First-principles data

* Mn23B6 (Fm-3m), double counting: fixed, bands: r2scan, kelvin: 600: r²SCAN+DMFT at 600 K with a fixed double counting, paramagnetic paramagnet's gap by DMFT 0.0 eV, lasting local moment by DMFT 3.08 μB, instantaneous local moment by DMFT 3.38 μB
* ditungsten boride (W$_{2}$B) (I4/mcm): r²SCAN+DMFT at 600 K with a fixed double counting, paramagnetic paramagnet's gap by DMFT 0.0 eV, mass enhancement by DMFT 1.07, instantaneous local moment by DMFT 1.691 μB [expt.: band gap 0 eV (a metal, no gap)]
* CuNi$_{4}$Pd$_{4}$ (I4/mmm), double counting: fixed, bands: r2scan, kelvin: 600: r²SCAN+DMFT at 600 K with a fixed double counting, paramagnetic paramagnet's gap by DMFT 0.0 eV
* Fe$_{3}$NiY$_{6}$ (Cm), double counting: fixed, bands: r2scan, kelvin: 600: r²SCAN+DMFT at 600 K with a fixed double counting, paramagnetic paramagnet's gap by DMFT 0.0 eV, paramagnet's largest lasting local moment along one axis by DMFT 1.06 μB, largest instantaneous local moment along one axis by DMFT 2.03 μB
* C$_{4}$CrTi$_{4}$ (I4/m), u: 6.9, j: 0.3, double counting: fixed, bands: pbesol, kelvin: 600: PBEsol+DMFT at 600 K with U = 6.9 eV, J = 0.3 eV and a fixed double counting, paramagnetic paramagnet's gap by DMFT 0.0 eV, mass enhancement by DMFT 1.38, electronic heat capacity coefficient γ by DMFT, per formula unit 18.1 mJ/(mol K²), paramagnet's largest lasting local moment along one axis by DMFT 0.57 μB, largest instantaneous local moment along one axis by DMFT 1.86 μB
* A-site-ordered perovskite Cr$_{4}$Cu$_{3}$O$_{12}$Y, u: 9.0, double counting: following, bands: pbesol, kelvin: 600: PBEsol+DMFT at 600 K with U = 9 eV, paramagnetic paramagnet's gap by DMFT 0.0 eV, paramagnet's largest lasting local moment along one axis by DMFT 2.36 μB, largest instantaneous local moment along one axis by DMFT 2.68 μB
* Tb3CoNi (C2/m): PBEsol+DMFT at 600 K with a fixed double counting, paramagnetic (remark: 4f levels left out; 4f moments left out) paramagnet's gap by DMFT 0.0 eV, mass enhancement by DMFT 1.10, electronic heat capacity coefficient γ by DMFT, per formula unit 12.1 mJ/(mol K²), largest instantaneous local moment along one axis by DMFT 1.43 μB, paramagnet's largest lasting local moment along one axis by DMFT 0.10 μB
* lithium iron nitride (Li$_{3}$FeN$_{2}$) (Ibam), double counting: following, bands: r2scan, kelvin: 600: r²SCAN+DMFT at 600 K, paramagnetic paramagnet's gap by DMFT 0.0 eV, lasting local moment by DMFT 1.69 μB, instantaneous local moment by DMFT 2.45 μB
* orthorhombic YMnB2 (Pnma, no. 62), double counting: fixed, bands: r2scan, kelvin: 600: r²SCAN+DMFT at 600 K with a fixed double counting, paramagnetic paramagnet's gap by DMFT 0.0 eV, paramagnet's largest lasting local moment along one axis by DMFT 0.31 μB, largest instantaneous local moment along one axis by DMFT 1.97 μB